| crystal | space group | system | theory | result | measured |
|---|---|---|---|---|---|
| tetragonal Ni₂CuAl | P4/mmm | - | GGA-PBEsol | lowest optical phonon at the zone centre (negative if imaginary) 183.3 cm⁻¹; mean linear thermal expansion coefficient at 300 K 11.26 10⁻⁶/K; mean Grüneisen parameter at 300 K 1.866; heat capacity at constant pressure at 300 K 92.80 J/(mol K); entropy at 298.15 K 105.68 J/(mol K) | - |
| orthorhombic GaAl₂P₂Sb | Imm2 | - | GGA-PBEsol | lowest optical phonon at the zone centre (negative if imaginary) 67.06 cm⁻¹; mean linear thermal expansion coefficient at 300 K 3.393 10⁻⁶/K; mean Grüneisen parameter at 300 K 0.466; heat capacity at constant pressure at 300 K 131.46 J/(mol K); entropy at 298.15 K 165.36 J/(mol K) | - |
| TaAl | Cmmm | - | r²SCAN | lowest optical phonon at the zone centre (negative if imaginary) 199.4 cm⁻¹; mean linear thermal expansion coefficient at 300 K 7.149 10⁻⁶/K; mean Grüneisen parameter at 300 K 1.555; heat capacity at constant pressure at 300 K 46.32 J/(mol K); entropy at 298.15 K 58.04 J/(mol K) | TaAl (phase not stated): linear thermal expansion coefficient 11.43 10⁻⁶/K |
| orthorhombic CaBaTi₂O₆ | Amm2 | - | PET-OMAD-S (machine-learned potential) | lowest optical phonon at the zone centre (negative if imaginary) 90.00 cm⁻¹; mean linear thermal expansion coefficient at 300 K 8.270 10⁻⁶/K; mean Grüneisen parameter at 300 K 0.619; heat capacity at constant pressure at 300 K 199.8 J/(mol K); entropy at 298.15 K 209.5 J/(mol K) | - |
| FeAs2 | Pnnm | at 4 GPa | PET-OMAD-S (machine-learned potential) | lowest optical phonon at the zone centre (negative if imaginary) 114.5 cm⁻¹; mean linear thermal expansion coefficient at 300 K 7.620 10⁻⁶/K; mean Grüneisen parameter at 300 K 1.413; heat capacity at constant pressure at 300 K 68.13 J/(mol K); entropy at 298.15 K 77.88 J/(mol K) | FeAs2 (Pnnm) at ambient pressure: standard entropy 80.1 J/(mol K) (298.15 K, evaluated compilation); FeAs2 (löllingite, Pnnm) at ambient pressure: heat capacity 74.4 J/(mol K) (natural mineral) |
| orthorhombic Y₂SSe₂ | Immm | - | PET-OMAD-S (machine-learned potential) | lowest optical phonon at the zone centre (negative if imaginary) 89.84 cm⁻¹; mean linear thermal expansion coefficient at 300 K 11.79 10⁻⁶/K; mean Grüneisen parameter at 300 K 1.202; heat capacity at constant pressure at 300 K 120.05 J/(mol K); entropy at 298.15 K 181.45 J/(mol K) | - |
| Mo2RhCu | Pmmm | - | PET-OMAD-S (machine-learned potential) | lowest optical phonon at the zone centre (negative if imaginary) 91.39 cm⁻¹; mean linear thermal expansion coefficient at 300 K 9.534 10⁻⁶/K; mean Grüneisen parameter at 300 K 2.401; heat capacity at constant pressure at 300 K 96.12 J/(mol K); entropy at 298.15 K 128.44 J/(mol K) | - |
| Zr3NbN4 | Pm-3m | - | PET-OMAD-S (machine-learned potential) | lowest optical phonon at the zone centre (negative if imaginary) 64.55 cm⁻¹; mean linear thermal expansion coefficient at 300 K 8.160 10⁻⁶/K; mean Grüneisen parameter at 300 K 2.173; heat capacity at constant pressure at 300 K 161.04 J/(mol K); entropy at 298.15 K 176.00 J/(mol K) | - |
| orthorhombic Ba₅SSe₄ | Immm | - | r²SCAN | lowest optical phonon at the zone centre (negative if imaginary) 51.62 cm⁻¹; mean linear thermal expansion coefficient at 300 K 13.16 10⁻⁶/K; mean Grüneisen parameter at 300 K 1.400; heat capacity at constant pressure at 300 K 248.0 J/(mol K); entropy at 298.15 K 447.4 J/(mol K) | - |
| LaAl2Si2 | P-3m1 | - | GGA-PBEsol | lowest optical phonon at the zone centre (negative if imaginary) 133.3 cm⁻¹; mean linear thermal expansion coefficient at 300 K 9.314 10⁻⁶/K; mean Grüneisen parameter at 300 K 1.246; heat capacity at constant pressure at 300 K 113.60 J/(mol K); entropy at 298.15 K 138.10 J/(mol K) | - |
| cubic Ta₂MoCr | Fm-3m | - | r²SCAN | lowest optical phonon at the zone centre (negative if imaginary) 161.7 cm⁻¹; mean linear thermal expansion coefficient at 300 K 6.113 10⁻⁶/K; mean Grüneisen parameter at 300 K 1.693; heat capacity at constant pressure at 300 K 96.64 J/(mol K); entropy at 298.15 K 126.40 J/(mol K) | - |
| rhombohedral BaIn₂P₂ | R-3m | - | r²SCAN | lowest optical phonon at the zone centre (negative if imaginary) 59.52 cm⁻¹; mean linear thermal expansion coefficient at 300 K 10.11 10⁻⁶/K; thermal expansion coefficient across the c axis at 300 K 9.301 10⁻⁶/K; thermal expansion coefficient along the c axis at 300 K 11.72 10⁻⁶/K; mean Grüneisen parameter at 300 K 1.162; heat capacity at constant pressure at 300 K 118.50 J/(mol K) | - |